ordered GeZr0.5Ti0.5O3 (Pm, No. 6)
functional: MACE-MPA-0 (machine-learned potential)
volume: 14 Å³/atom

NaMgMnBr5 (C2/c)
functional: r2SCAN+U+rVV10
volume: 29 Å³/atom

Ga2VMoO6 (C2/c, No. 15)
functional: r2SCAN+U
volume: 12 Å³/atom

Nd4ZnTe3 (Pm-3m, No. 221)
functional: r2SCAN+rVV10
volume: 31 Å³/atom

Ti2TaNb8 (C2/m, No. 12)
functional: r2SCAN
volume: 18 Å³/atom

Cd4Zn2Se2Te3S (P1, No. 1), (100) biaxial strain, ε = -1%
functional: MACE-MPA-0 (machine-learned potential)
volume: 30 Å³/atom

Cd2GeO4 (Pnma, No. 62)
functional: HSE06
volume: 17 Å³/atom

rock-salt YN, (111) biaxial strain, ε = -1%
functional: HSE06
volume: 14 Å³/atom
expt.: unstrained YN (Fm-3m): volume 14.50 Å³/atom (diffraction)